Computed values

According to PET-OMat-S (machine-learned potential), Nb2CSb MAX phase has a mean atomic volume of 16 A^3/atom.
At the r2SCAN meta-GGA level, ordered Mg0.25Zn0.75TiO3 [R3] shows a mean atomic volume of 10 A^3/atom.
At the r2SCAN meta-GGA level, Ta6VMn5 [Cmmm] shows a mean atomic volume of 14 A^3/atom.
According to HSE06 hybrid DFT, TiNb4 [R-3m] has a mean atomic volume of 18 A^3/atom.
According to PET-MAD-S 1.6 (machine-learned potential), Nb5MoN6 [P-31m] has a mean atomic volume of 11 A^3/atom.
According to HSEsol, K2Cd3SnP4 [Cm] has a mean atomic volume of 25 A^3/atom.
According to DFT (PBEsol), SrHSBr [P63mc] has a mean atomic volume of 27 A^3/atom.
In experiments on Sb2Te3 (R-3m), the volume is 31.97 Å³/atom (302 K, diffraction). According to r²SCAN+rVV10, Sb2Te3 [C2/m] has a mean atomic volume of 33 A^3/atom.
At the r²SCAN+rVV10 level, Sr3In2As4 [Pnnm] shows a mean atomic volume of 29 A^3/atom.
At the r²SCAN+U level, ordered TiTa0.5Nb0.5O4 [P1] shows a mean atomic volume of 11 A^3/atom.
According to r2SCAN meta-GGA, pyrochlore Lu2Ti2O7 (external pressure of 3 GPa) has a mean atomic volume of 11 A^3/atom.
According to r²SCAN+rVV10, C14H14CoO7 [C2/c] has a mean atomic volume of 9 A^3/atom.
According to r2SCAN meta-GGA, HfMn4Al8 [I4/mmm] has a mean atomic volume of 15 A^3/atom.
Experimentally, FeSi2 (P4/mmm) has a volume of 12.88 Å³/atom (diffraction). According to r2SCAN meta-GGA, γ-FeSi2 has a mean atomic volume of 13 A^3/atom.
At the r2SCAN meta-GGA level, Mg5Au2Ga5 [C2/m] shows a mean atomic volume of 19 A^3/atom.
At the r2SCAN meta-GGA level, Y2HfPd9 [P4/mmm] shows a mean atomic volume of 17 A^3/atom.
At the r2SCAN meta-GGA level, Ta4Ru [I4/m] shows a mean atomic volume of 17 A^3/atom.
At the DFT (PBEsol) level, ordered CrIn0.5Ga0.5O3 [Pm] (remark: doubtful: the cells may differ in a second way, such as a distortion that only some of them made, so their differences needn't come from the stated change) shows a mean atomic volume of 11 A^3/atom.
At the r²SCAN+U level, a random alloy of Ni0.667Zn2.333V2O8 [Cmce] shows a mean atomic volume of 11 A^3/atom.
According to HSE06+D3, Sb2OSe2 [C2/m] has a mean atomic volume of 22 A^3/atom.
According to r2SCAN meta-GGA, Sr3Rh4Si4 [I-43m] has a mean atomic volume of 20 A^3/atom.
At the r2SCAN meta-GGA level, Lu6TaO12 [R-3] shows a mean atomic volume of 13 A^3/atom.
At the r2SCAN meta-GGA level, AuSbO2 [R-3m] (under biaxial strain of -2% in the (0001) plane) shows a mean atomic volume of 17 A^3/atom.
According to r2SCAN meta-GGA, Sr4CoAg3 [R-3m] (remark: not the ground state) has a mean atomic volume of 29 A^3/atom.